Simulation summary

Within PBEsol+DMFT, SrCu3O4 (Cmmm) is found to have a Sommerfeld coefficient of 25.432 mJ/(mol K²).
Measurements on GaN (P63mc) find a linear thermal expansion coefficient of 5.6 10⁻⁶/K, a heat capacity of 35.4 J/(mol K) (single crystal, 298 K, DSC) and a standard entropy of 36.5 J/(mol K) (powder, 298 K, heat-capacity calorimetry). Within r2SCAN, gallium nitride (GaN) (P42/mnm, No. 136) is found to have an orientation-averaged linear thermal expansion coefficient αL(300 K) of 3.437 ppm/°C, a Grüneisen coefficient at a temperature of 300 K of 0.764, a heat capacity at room temperature under constant pressure of 35.40 J/(mol K) and an entropy S at T = 298.15 K of 32.76 J/(mol K).
Au2GaTe3 (Cc) was studied in r2SCAN+rVV10, where its E above hull equals 67 meV atom⁻¹, its E_coh equals 3.16 eV per atom, its electronic density of states at the Fermi level N(EF) equals 0.38 per eV per atom, its unenhanced Sommerfeld coefficient γ equals 5.46 mJ/(mol K²), its density equals 7.95 g/cc and its formation energy with SOC equals -0.126 eV per atom.
Na3NpO4 (Fmmm, No. 69) was studied in r2SCAN, where its phonon entropy at 50 K equals 14.4 J/(mol K), its phonon entropy at 100 K equals 49.6 J/(mol K), its phonon entropy at 200 K equals 126.4 J/(mol K), its phonon entropy at 298 K equals 189.6 J/(mol K), its phonon entropy at 600 K equals 316.0 J/(mol K) and its phonon entropy at 1000 K equals 415.2 J/(mol K).
Within PBEsol+DMFT, MoSi2-type Al2Fe (I4/mmm, No. 139) is found to have a Sommerfeld coefficient of 0.447 mJ/(mol K²).
Within r2SCAN, harmonic, Ba5Hf12N18 (P-31m, No. 162) is found to have an ω_upper/ω_lower of the lowest phonon gap (r2SCAN, 1 if none) of 1.2, a r2SCAN zero-point vibrational energy of 58.3 meV atom⁻¹ and a r²SCAN-calculated S_vib at 298 K of 808 J/(mol K).
Within r2SCAN, Co9Ga4Nd (I4/mcm, No. 140) is found to have an E above hull of 56 meV atom⁻¹, an electronic density of states at the Fermi level N(EF) of 0.84 per eV per atom, an unenhanced Sommerfeld coefficient γ of 27.6 mJ/(mol K²), a density of 8.46 g/cc and a total magnetization excluding 4f moments of 13.75 μB per formula unit.
Cr2Pt3Cu (P4/mmm) was studied in PBEsol+DMFT, where its Sommerfeld coefficient equals 36.990 mJ/(mol K²).
Within r2SCAN, glassy Fe64W8B28 (remark: a learned potential made the glass) is found to have a vibrational entropy (300 K) of 2.84 k_B per atom and a zero-point energy of 53.8 meV atom⁻¹.
Within r2SCAN+rVV10, K4Cu3Br10 (I4/mmm) is found to have an E above hull of 23 meV atom⁻¹, an E_coh of 2.95 eV per atom, an electronic density of states at the Fermi level N(EF) of 0.29 per eV per atom, an unenhanced Sommerfeld coefficient γ of 11.7 mJ/(mol K²) and a density of 4.10 g/cc.
Within r2SCAN+rVV10, Ba2Bi2OSr2 (I4/mmm, No. 139) is found to have a phonon entropy at 50 K of 62.3 J/(mol K), a phonon entropy at 100 K of 144.9 J/(mol K), a phonon entropy at 200 K of 250.6 J/(mol K), a phonon entropy at 298 K of 317.1 J/(mol K), a phonon entropy at 600 K of 437.5 J/(mol K) and a phonon entropy at 1000 K of 525.7 J/(mol K).
MnP-type platinum monogermanide (PtGe) was studied in r2SCAN, where its phonon entropy at 50 K equals 10.4 J/(mol K), its phonon entropy at 100 K equals 29.6 J/(mol K), its phonon entropy at 200 K equals 58.2 J/(mol K), its phonon entropy at 298 K equals 76.8 J/(mol K), its phonon entropy at 600 K equals 110.8 J/(mol K) and its phonon entropy at 1000 K equals 136.2 J/(mol K).
Ge6Te45Se49 glass was studied in r2SCAN+rVV10 (remark: a learned potential made the glass), where its vibrational entropy (300 K) equals 5.69 k_B per atom and its zero-point energy equals 20.9 meV atom⁻¹.
HfInTiZr (Pmmm, No. 47) was studied in PBEsol+DMFT, where its Sommerfeld coefficient equals 9.604 mJ/(mol K²).
Within PBEsol+DMFT, CsCl-type NiTi (P = 16 GPa) is found to have a Sommerfeld coefficient of 7.416 mJ/(mol K²).
glassy Co72Cr5B12P11 was studied in r2SCAN (remark: a learned potential made the glass), where its vibrational entropy (300 K) equals 3.10 k_B per atom and its zero-point energy equals 46.1 meV atom⁻¹.